{"compound": "ZnO3H4", "space_group": "P1", "method": "a learned potential, harmonic, on a structure that the potential relaxed and DFT didn't", "ratio of the lowest phonon gap's upper edge to its lower (1 if there is no gap) by a learned potential": 1.1, "zero-point energy by a learned potential [meV per atom]": 194.0, "vibrational entropy at 298 K by a learned potential [J/(mol K)]": 112.8}
{"compound": "Eu2MoO4(AsO4)", "space_group": "I-4", "method": "r²SCAN", "energy above hull [meV/atom]": 0.0, "cohesive energy [eV/atom]": 5.56, "states at Fermi level [per eV per atom]": 0.89, "unenhanced Sommerfeld coefficient [mJ/(mol K²)]": 25.1, "density [g/cm³]": 6.35}
{"compound": "ZnIn2Te3S", "space_group": "P1", "method": "r²SCAN+rVV10", "vibrational entropy (50 K) [J/(mol K)]": 53.2, "vibrational entropy (100 K) [J/(mol K)]": 124.6, "vibrational entropy (200 K) [J/(mol K)]": 225.4, "vibrational entropy (298 K) [J/(mol K)]": 290.5, "vibrational entropy (600 K) [J/(mol K)]": 410.2, "vibrational entropy (1000 K) [J/(mol K)]": 498.4}
{"compound": "CaMg3Cu8", "space_group": "R3m", "method": "r²SCAN", "energy above hull [meV/atom]": 4, "cohesive energy [eV/atom]": 3.32, "states at Fermi level [per eV per atom]": 0.40, "unenhanced Sommerfeld coefficient [mJ/(mol K²)]": 11.4, "density [g/cm³]": 5.83}
{"compound": "HfV3Ru4", "space_group": "P4/mmm", "method": "PBEsol+DMFT", "electronic heat capacity coefficient γ [mJ/(mol K²)]": 50.480}
{"compound": "hexagonal diamond Sn", "space_group": "P63/mmc", "expt.": "Sn (I41/amd): cohesive energy 3.12 eV per atom (sublimation energy); Sn (grey, Fd-3m): formation enthalpy -2.1 kJ/mol (298 K); Sn (white tin, I41/amd): density 7.3 g/cm³ (293 K); Sn (β (white), I41/amd): Sommerfeld coefficient 1.78 mJ/(mol K²)", "method": "r²SCAN", "energy above hull [meV/atom]": 17, "cohesive energy [eV/atom]": 3.24, "states at Fermi level [per eV per atom]": 0.02, "unenhanced Sommerfeld coefficient [mJ/(mol K²)]": 0.05, "density [g/cm³]": 5.57, "formation energy with spin-orbit coupling [eV/atom]": 0.017}
{"compound": "HfRu2B2", "space_group": "I4/mmm", "method": "PBEsol+DMFT", "electronic heat capacity coefficient γ [mJ/(mol K²)]": 6.885}
{"compound": "Ti2Ru3Ga", "space_group": "P-3m1", "method": "r²SCAN", "energy above hull [meV/atom]": 0.0, "cohesive energy [eV/atom]": 5.94, "states at Fermi level [per eV per atom]": 0.53, "unenhanced Sommerfeld coefficient [mJ/(mol K²)]": 7.56, "density [g/cm³]": 9.23}
{"compound": "HfTiSb", "space_group": "Pnma", "method": "r²SCAN", "energy above hull [meV/atom]": 0.0, "cohesive energy [eV/atom]": 5.12, "states at Fermi level [per eV per atom]": 0.55, "unenhanced Sommerfeld coefficient [mJ/(mol K²)]": 3.87, "density [g/cm³]": 9.55, "formation energy with spin-orbit coupling [eV/atom]": -0.589}
{"compound": "Rb3Be2F8", "space_group": "R-3m", "method": "r²SCAN", "energy above hull [meV/atom]": 48, "cohesive energy [eV/atom]": 4.34, "states at Fermi level [per eV per atom]": 1.01, "unenhanced Sommerfeld coefficient [mJ/(mol K²)]": 30.8, "density [g/cm³]": 3.47}
{"compound": "Y6Si2BiSe3", "space_group": "C2/m", "method": "r²SCAN+rVV10", "energy above hull [meV/atom]": 44, "cohesive energy [eV/atom]": 5.42, "states at Fermi level [per eV per atom]": 0.19, "unenhanced Sommerfeld coefficient [mJ/(mol K²)]": 5.4, "density [g/cm³]": 5.59, "formation energy with spin-orbit coupling [eV/atom]": -1.551}
{"compound": "TiPt2Al", "space_group": "P4/mmm", "method": "PBEsol+DMFT", "electronic heat capacity coefficient γ [mJ/(mol K²)]": 8.864}
{"compound": "LaRhSi", "space_group": "P4/nmm", "method": "r²SCAN", "energy above hull [meV/atom]": 51, "cohesive energy [eV/atom]": 5.68, "states at Fermi level [per eV per atom]": 0.16, "unenhanced Sommerfeld coefficient [mJ/(mol K²)]": 1.11, "density [g/cm³]": 6.77}
{"compound": "Al2BSb3", "space_group": "I-4m2", "method": "GGA-PBEsol", "lowest optical phonon at the zone centre (negative if imaginary) [cm⁻¹]": 53.18, "mean linear thermal expansion coefficient at 300 K [10⁻⁶/K]": 4.656, "mean Grüneisen parameter at 300 K": 0.622, "heat capacity at constant pressure at 300 K [J/(mol K)]": 132.00, "entropy at 298.15 K [J/(mol K)]": 180.48}
{"compound": "β-Ga2Se3", "expt.": "linear thermal expansion coefficient 8.9 10⁻⁶/K (monoclinic); Ga2Se3 (cubic zinc blende with disordered cation vacancies, F-43m): heat capacity 120.6 J/(mol K) (powder, 298 K, Tian-Calvet and relaxation calorimetry); Ga2Se3 (phase not stated): standard entropy 184 J/(mol K) (298 K, emf cell)", "method": "GGA-PBEsol", "lowest optical phonon at the zone centre (negative if imaginary) [cm⁻¹]": 46.56, "mean linear thermal expansion coefficient at 300 K [10⁻⁶/K]": 10.29, "mean Grüneisen parameter at 300 K": 0.611, "heat capacity at constant pressure at 300 K [J/(mol K)]": 118.55, "entropy at 298.15 K [J/(mol K)]": 185.25}
{"compound": "Ni5PdGe3", "space_group": "Amm2", "method": "PBEsol+DMFT", "electronic heat capacity coefficient γ [mJ/(mol K²)]": 6.948}
{"compound": "KNaMnO2", "space_group": "Cccm", "method": "r²SCAN+U", "isochoric heat capacity (50 K) [J/(mol K)]": 24.5, "isochoric heat capacity (100 K) [J/(mol K)]": 59.0, "isochoric heat capacity (200 K) [J/(mol K)]": 95.0, "isochoric heat capacity (298 K) [J/(mol K)]": 109.0, "isochoric heat capacity (600 K) [J/(mol K)]": 120.5, "isochoric heat capacity (1000 K) [J/(mol K)]": 123.0}
{"compound": "wakefieldite (YVO4)", "system": "element: O", "method": "r²SCAN, harmonic", "ratio of the lowest phonon gap's upper edge to its lower (1 if there is no gap) by r2SCAN": 1.52, "zero-point energy by r2SCAN [meV per atom]": 72.6, "vibrational entropy at 298 K by r2SCAN [J/(mol K)]": 115.2, "mean frequency of O's vibrations by r2SCAN [cm⁻¹]": 432, "mean force constant of O by r2SCAN [N/m]": 246, "root-mean-square displacement of O along one axis at 0 K by r2SCAN [Å]": 0.0606}
{"compound": "2H delafossite AuAlO2", "method": "PET-OMAD-S (machine-learned potential)", "entropy at 298.15 K [J/(mol K)]": 75.88}
{"compound": "Tm2Fe17C3", "space_group": "R-3m", "method": "r²SCAN", "energy above hull [meV/atom]": 50, "states at Fermi level [per eV per atom]": 0.52, "unenhanced Sommerfeld coefficient [mJ/(mol K²)]": 27.1, "density [g/cm³]": 8.11, "net moment without 4f moments [μB per formula unit]": 41.80}
{"compound": "La2RhIrP2O2", "space_group": "P-4m2", "method": "r²SCAN", "energy above hull [meV/atom]": 0.0, "cohesive energy [eV/atom]": 6.34, "states at Fermi level [per eV per atom]": 0.46, "unenhanced Sommerfeld coefficient [mJ/(mol K²)]": 8.72, "density [g/cm³]": 7.95, "formation energy with spin-orbit coupling [eV/atom]": -2.223}
{"compound": "HoSe2", "space_group": "P4/nmm", "method": "r²SCAN", "energy above hull [meV/atom]": 49, "states at Fermi level [per eV per atom]": 0.13, "unenhanced Sommerfeld coefficient [mJ/(mol K²)]": 0.93, "density [g/cm³]": 7.94}
{"compound": "Sr2Zr7O16", "space_group": "R-3", "method": "r²SCAN, harmonic", "ratio of the lowest phonon gap's upper edge to its lower (1 if there is no gap) by r2SCAN": 1.04, "zero-point energy by r2SCAN [meV per atom]": 65.2, "vibrational entropy at 298 K by r2SCAN [J/(mol K)]": 468}
{"compound": "TiNiAs", "space_group": "Pnma", "method": "r²SCAN+DMFT at 600 K with a fixed double counting", "magnetic ions' share of the states at the poorer edge of the gap by DMFT, taken as 0 if there is no gap or a wide band sets it [%]": 0.00, "electronic heat capacity coefficient by DMFT [mJ/(mol K²)]": 5.19}
{"compound": "PdTe2O5", "space_group": "C2/c", "method": "r²SCAN+rVV10", "isochoric heat capacity (50 K) [J/(mol K)]": 35.2, "isochoric heat capacity (100 K) [J/(mol K)]": 77.6, "isochoric heat capacity (200 K) [J/(mol K)]": 129.6, "isochoric heat capacity (298 K) [J/(mol K)]": 156.8, "isochoric heat capacity (600 K) [J/(mol K)]": 186.4, "isochoric heat capacity (1000 K) [J/(mol K)]": 194.4}
{"compound": "a-Hf17.5Al9.8Si7.7O65", "method": "r²SCAN+rVV10", "remark": "a learned potential made the glass", "vibrational entropy at 300 K [k_B per atom]": 2.08, "zero-point energy [meV/atom]": 81.7}
{"compound": "AgLaMgSe3", "space_group": "Pnma", "method": "PET-MAD, harmonic, at constant volume, on a structure that the potential relaxed and DFT didn't", "harmonic heat capacity at 298 K by a learned potential [J/(mol K)]": 144.6}
{"compound": "Li2NiBr5", "space_group": "Cm", "method": "PBEsol+DMFT", "electronic heat capacity coefficient γ [mJ/(mol K²)]": 6.104}
{"compound": "orthorhombic-I HfO2", "space_group": "Pbca", "expt.": "volume 11.04 Å³/atom (diffraction), bulk modulus 220 GPa (at room temperature, by x-ray diffraction under pressure); HfO2 (P21/c): heat capacity 60.3 J/(mol K) (298.15 K, evaluated compilation); HfO2 (tetragonal, P42/nmc): density 10 g/cm³ (high-temperature form)", "method": "r²SCAN", "volume at 300 K [Å³/atom]": 11.14, "density at 300 K [g/cm³]": 10.46, "static bulk modulus [GPa]": 240, "bulk modulus at 0 K [GPa]": 236, "bulk modulus at 300 K [GPa]": 234, "heat capacity at constant pressure at 300 K [J/(mol K)]": 57.3}
{"compound": "Ni6GeSi", "space_group": "P4/mmm", "method": "r²SCAN", "energy above hull [meV/atom]": 45, "cohesive energy [eV/atom]": 4.85, "states at Fermi level [per eV per atom]": 0.53, "unenhanced Sommerfeld coefficient [mJ/(mol K²)]": 10.00, "density [g/cm³]": 8.75}
{"compound": "VMn2Ge", "space_group": "P4/mmm", "system": "-1.2% biaxial strain in the (100) plane", "method": "PBEsol+DMFT", "electronic heat capacity coefficient γ [mJ/(mol K²)]": 16.696}
{"compound": "BaSrMnS3", "space_group": "Pnma", "method": "r²SCAN+rVV10", "vibrational entropy (50 K) [J/(mol K)]": 22.8, "vibrational entropy (100 K) [J/(mol K)]": 70.2, "vibrational entropy (200 K) [J/(mol K)]": 150.0, "vibrational entropy (298 K) [J/(mol K)]": 204.0, "vibrational entropy (600 K) [J/(mol K)]": 305.4, "vibrational entropy (1000 K) [J/(mol K)]": 381.0}